## tetragonal germanium phosphide (GeP)
PBEsol results
frequency of the lowest Γ-point optical mode (negative values denote imaginary frequencies): 221.2 1/cm
directionally averaged linear coefficient of thermal expansion (CTE) at 300 K: 10.92 ×10⁻⁶ K⁻¹
linear thermal expansion coefficient perpendicular to the c axis at 300 K: 14.14 ×10⁻⁶ K⁻¹
linear thermal expansion coefficient parallel to the c axis at 300 K: 4.485 ×10⁻⁶ K⁻¹
average Grüneisen parameter at 300 K: 1.289
C$_{P}$(T = 300 K): 46.58 J/(mol K)
measured: GeP (C2/m): heat capacity 44.36 J/(mol K) (298.15 K, low-temperature calorimetry)

## Zr$_{3}$TaTe$_{8}$ (R-3m)
r2SCAN+rVV10 results
E$_{hull}$: 38 meV/atom
E$_{coh}$: 4.72 eV atom⁻¹
total DOS at the Fermi energy: 0.39 per eV per atom
unenhanced Sommerfeld coefficient γ: 11.2 mJ/(mol K²)
crystallographic density D$_{x}$: 6.65 g/cm³
formation energy E$_{f}$ calculated with spin–orbit coupling (SOC): -0.858 eV atom⁻¹

## BaAg$_{2}$In$_{2}$ (I4/mmm)
r²SCAN results
E$_{hull}$: 36 meV/atom
E$_{coh}$: 2.87 eV atom⁻¹
total DOS at the Fermi energy: 0.44 per eV per atom
unenhanced Sommerfeld coefficient γ: 5.15 mJ/(mol K²)
crystallographic density D$_{x}$: 7.08 g/cm³

## YZnSbO (P4/nmm)
r²SCAN results
C$_{V}$,m at 50 K: 31.6 J/(mol K)
C$_{V}$,m at 100 K: 59.2 J/(mol K)
C$_{V}$,m at 200 K: 82.4 J/(mol K)
C$_{V}$,m at 298 K: 90.8 J/(mol K)
C$_{V}$,m at 600 K: 97.2 J/(mol K)
C$_{V}$,m at 1000 K: 98.8 J/(mol K)

## Mo$_{4}$AuGeC$_{2}$ (P-6m2)
PBEsol+DMFT results
γ: 10.936 mJ/(mol K²)

## Sr$_{3}$FeSn$_{2}$O$_{9}$ (P-3m1)
r2SCAN+U results
E$_{hull}$: 58 meV/atom
total DOS at the Fermi energy: 0.07 per eV per atom
unenhanced Sommerfeld coefficient γ: 2.4 mJ/(mol K²)
crystallographic density D$_{x}$: 6.07 g/cm³
formation energy E$_{f}$ calculated with spin–orbit coupling (SOC): -2.398 eV atom⁻¹

## Sc$_{3}$ZrP$_{3}$ (P2$_{1}$3)
r²SCAN results
E$_{hull}$: 57 meV/atom
E$_{coh}$: 5.43 eV atom⁻¹
total DOS at the Fermi energy: 0.72 per eV per atom
unenhanced Sommerfeld coefficient γ: 11.83 mJ/(mol K²)
crystallographic density D$_{x}$: 4.25 g/cm³

## HfNbMn2 (P4/mmm)
PBEsol+DMFT results
γ: 12.636 mJ/(mol K²)